DFT results

[r²SCAN] BaLaCuS3 [Pnma]: position of the strongest Raman peak = 60 1/cm, area percentage of the strongest Raman peak = 15, scattering efficiency of the strongest Raman line = 310 ×10⁻⁹ per cm per sr, Raman scattering efficiency integrated over the whole spectrum = 2100 ×10⁻⁹ per cm per sr, average high-frequency dielectric constant ε∞ = 6.64
[HSE] AlN, sulfur–yttrium complex (SN–YAl) (remark: at or just beyond a band edge in HSE06): (-/0) level relative to the valence band maximum = 5.61 eV, (-/0) level's depth below the conduction band minimum = -0.01 eV
[r²SCANh] PbO [Pnma], -1% isotropic strain within the (100) plane: calculated minimum direct band gap = 2.890 eV [measured: unstrained PbO (P4/nmm): smallest direct gap = 2.84 eV (300 K, optical absorption)]
[BEEF-vdW] Mn5Si3O12 [Ia-3d]: Mn spin moment = 4.36 μB